[lab-measured] As2Se3 (C2/m, 20 atoms per cell, diffraction): unit cell volume = 462.5 Å³, or 23.13 Å³ per atom
[lab-measured] RbFeSe2O7 (R-3m, hexagonal axes, Z = 6, diffraction): unit cell volume = 1017 Å³, or 15.41 Å³ per atom
[lab-measured] Ba10(PO4)6Cl2 (apatite, P63/m, 42 atoms per cell): unit cell volume = 700.2 Å³, or 16.67 Å³ per atom
[lab-measured] TbHg (Pm-3m, Z = 1, diffraction): unit cell volume = 49.75 Å³, or 24.88 Å³ per atom
[lab-measured] NdNi2Ge2 (I4/mmm, Z = 2, powder X-ray diffraction): unit cell volume = 166.9 Å³, or 16.69 Å³ per atom
[lab-measured] DyMg3 (Fm-3m, 16 atoms per cell, diffraction): unit cell volume = 388.4 Å³, or 24.27 Å³ per atom
[lab-measured] CuBrLaNb2O7 (P4/mmm, Z = 1, average tetragonal cell): unit cell volume = 178 Å³, or 14.83 Å³ per atom
[lab-measured] CeFe9Si4 (tetragonal, ordered NaZn13-derived, I4/mcm, 56 atoms per cell, powder XRD): unit cell volume = 726.7 Å³, or 12.98 Å³ per atom